Calculated properties

MgMo2O7 (P2_1)
functional: r²SCAN
EST (electron): 1.13 eV
depth of the electron polaron state below the conduction band minimum: 2.38 eV
depth of the small electron polaron state localised on molybdenum: 2.38 eV

SrZn5 (P6/mmm), on the lattice of LaZn5
functional: LDA
near-Fermi-level density of states (DOS, window half-width ≈ 0.2 eV): 0.375 states/eV per atom

Co3O4 (Fd-3m)
functional: revPBE
remark: not the ground state
net spin moment: 0.4 Bohr magnetons per atom

HfZr2TiN4 (I-4m2)
functional: r²SCAN
lowest q = 0 optical phonon frequency ν_opt (minus sign if imaginary): 131.4 1/cm

Cs12Cr5O16F7 (R3)
functional: r2SCAN+U
density: 3.96 g/cm^3
decomposition energy (negative if stable): 39 meV per atom

NaHg2 (Fd-3m), on the lattice of NaAg2
functional: r²SCAN
calculated band gap: 0.0 eV
observed: unstrained NaHg2 (hexagonal, P6/mmm): band gap = 0 eV (a metal, no gap)

FrCsSe2 (R3m)
functional: r²SCAN
ΔHf: -1.0 eV/atom

Mg2ZnN2 (P3m1)
functional: HSE
calculated Eg^dir: 1.85 eV
density: 4.16 g/cm^3

Cs2PtS2 (Immm)
functional: HSE
calculated band gap: 2.4 eV

ReAg2Cl6 (R-3), 2D form, 2 layers
functional: rev-vdW-DF2
cleavage energy Ecl: 0.3 J/m²

K2BaVAs2 (C2/m)
functional: r²SCAN
density: 3.57 g/cm^3
E_coh per atom: 3.01 eV/atom
density of states at the Fermi level: 0.22 per eV per atom

ScGaAlN3 (I4mm)
functional: GGA-PBEsol
remark: doubtful
mean electronic dielectric constant ε∞: 9.900
n_avg (long-wavelength limit, mean over directions): 3.146

Cu2HgF8 (I422)
functional: r2SCAN+rVV10
net spin moment: 0.0 Bohr magnetons per atom

BiSbTe3 (P2/m), sheet, 1 layer
functional: PET-MAD-S 1.6+D3(BJ) (machine-learned potential)
cleavage energy Ecl: 0.3 J/m²

CeIrCd2 (Cmcm)
functional: r²SCAN
density: 10.60 g/cm^3
E_coh per atom: 3.79 eV/atom
density of states at the Fermi level: 1.06 per eV per atom

LuNi2 Laves phase (Fd-3m)
functional: GGA-PBEsol
bulk elastic modulus: 147 GPa

Au2ICl (I41md)
functional: r²SCAN
ion-clamped dielectric constant (r²SCAN): 5.16

K4Mn3F12 (Cmmm)
functional: GGA-PBE
average volume per atom: 16 Å^3/atom
observed: K4Mn3F12 (I41/amd): volume = 14.97 Å³/atom (diffraction)

Ba3CdN (P6_3/mmc)
functional: GGA-PBEsol
density: 5.18 g/cm^3
density of states at the Fermi level: 0.96 per eV per atom

Al4P3As (R3m)
functional: GGA-PBEsol
calculated band gap: 1.2 eV

HfVCoAl (F-43m)
functional: GGA-PBE
highest magnetic moment on any atom: 2.18 μB
magnetisation μ0M: 0.58 T
energy advantage of parallel spin alignment over the best alternative arrangement: 93 meV per magnetic atom

full-Heusler LiPd2Si
functional: GGA-PBEsol
density: 8.117 g/cm^3
nearest-neighbor distance averaged over all atoms: 2.544 Å
lattice parameter a: 5.876 Å
average Pd-site bond length (8 nearest neighbors): 2.544 Å
observed: a = 5.906 Å (Heusler L21, 300 K, powder XRD)

Cs2SnGeCl6 (R3m)
functional: r2SCAN+rVV10
density: 3.45 g/cm^3
decomposition energy (negative if stable): 48 meV per atom
E_coh per atom: 3.34 eV/atom

Rb2CrBrCl3 (Aea2)
functional: r2SCAN+U+rVV10 fit to orders, Monte Carlo
Curie point from a fit to magnetic orderings: 142 K
observed: Rb2CrBrCl3 (phase not stated): Curie temperature = 55 K